Within GGA-PBEsol, TiVC₂ (space group P4/mmm, #123) (remark: without LO-TO splitting) is found to have a maximum zone-center phonon frequency (no LO-TO splitting) of 695 1/cm.
Within r²SCAN, the (111) face of LiPtIn₂ (space group Fm3̄m, #225) is found to have a specific surface energy of 0.8 J m⁻².
ditantalum silicide (space group P3̄m1, #164) was studied in GGA-PBEsol, where its formation energy per atom equals 0.0 eV/atom. Experimentally, Ta2Si (I4/mcm) has a formation enthalpy of -29.3 kcal/mol (298 K).
CdAl₂Te₄ (space group P3̄m1, #164) was studied in HSE, where its calculated bandgap equals 0.9 eV.
Within r²SCAN, Zr5Ge3C (space group P63/mcm) is found to have a mean atomic volume of 18 Å³/atom.
A freestanding sheet of Bi₃SbTe₆ (space group Pm, #6) (2 layers) was studied in PBE+D3(BJ) (remark: doubtful), where its conduction band minimum below the vacuum level equals 4.4 eV.
Zn₂SSe (space group P4̄m2, #115) (+0.5% biaxial strain in the (001) plane) was studied in CHGNet 0.3.0+D3(BJ) (machine-learned potential), where its lowest zone-center optical phonon frequency (negative if imaginary) equals 86.51 1/cm.
pyrite-type gold diantimonide was studied in r²SCAN, where its mean atomic volume equals 25 Å³/atom. When it is measured, the volume is 24.60 Å³/atom (diffraction).